Calculated properties

formula	space group	case	theory	remark	volume [Å³ per atom]	measured
Be2SiCN4	I212121	-	rMS-RPBEl	-	7.6	-
KCmGeSe4	P21, no. 4	-	r2SCAN+rVV10	-	28.6	-
Ba2CaCrN4	Pmmn, no. 59	-	r²SCAN	-	17.9	-
In4Al2P3Sb3	P3m1, no. 156	-0.8% uniaxial deformation along [11-20]	GGA-PBEsol	-	28.0	-
VAu2	Cmcm	-	vdW-DF-cx	-	16.0	volume = 15.93 Å³/atom (diffraction)
NbWMo2Si8	P4/mmm, no. 123	-	HSE	-	13.6	-
Ca2MgIn3Zn6	I4mm, no. 107	-	GGA-PBEsol	-	20.4	-
Ge(SO3)2	P21/c	-	r²SCAN	-	13.0	-
MoCr3B4	Imm2	-	r²SCAN	-	8.9	-
GaBr2I	P63/mmc, no. 194	-	DFT-LDA	doubtful: it relaxed to a cell whose proportions differ from the given one's by over 8%	34.8	-
TiCoNiGe	F-43m, no. 216	-	r²SCAN	-	12.4	-
K2SBr6	Fm-3m, no. 225	-	r²SCAN	-	30.7	-
Cs2As3	Fmmm, no. 69	-	r²SCAN	-	40.5	-
SrLa2Te2F4	I4/mmm, no. 139	-	r²SCAN	-	21.2	-
NaLiB2C2	P-6m2, no. 187	superlattice, 2/2 stacking	GGA-PBEsol	-	8.5	-
Fr3Cl2F	P-3m1, no. 164	-	r2SCAN+rVV10	-	37.9	-
CaNbO3	I4/mcm	-	OFR2	-	12.2	-
SrRhCoSnSi	Imm2	-	TM	-	18.9	-
YSc2Ni3	P4/mmm	-	r²SCAN	-	16.7	-
UPt	Cmcm, no. 63	(001) plane strained biaxially by +1.2%	GGA-PBEsol	doubtful: a label or description may not fit the structure that was computed	20.3	unstrained UPt (Cmcm): volume = 21.93 Å³/atom (diffraction)
TaPd2Ge3	Pnma, no. 62	-	r²SCAN	-	16.6	-
Pt4Ge3Sb2Te3	P1, no. 1	-	r2SCAN+rVV10	-	21.2	-
La3As2O	Pnma, no. 62	-	r2SCAN+rVV10	-	25.8	-
SrLa2SnO6	R3	-1% biaxial strain in the (0001) plane	GGA-PBEsol	-	15.5	-
Sc2ZrZn2	P4/mbm, no. 127	-	r²SCAN	-	19.9	-
CsLiZnTe2	I-4m2, no. 119	-	r²SCAN	-	31.7	-
Sr4Sb6O19	I23	-	r2SCAN+rVV10	-	14.0	-
Rb2InNp3O12	C2/m, no. 12	-	r²SCAN	-	18.1	-
AgMnSe2	I-42d	-	HSEsol	not the ground state; doubtful: it relaxed to a cell whose proportions differ from the given one's by over 8%	24.4	-
Pb2TiBiSe6	R-3	-2% biaxial strain in the (0001) plane	r²SCAN	-	28.1	-
NbVFe4	F-43m, no. 216	-	r²SCAN	-	13.0	-
SrCa2SSe2	Immm, no. 71	-	GGA-PBEsol	-	25.7	-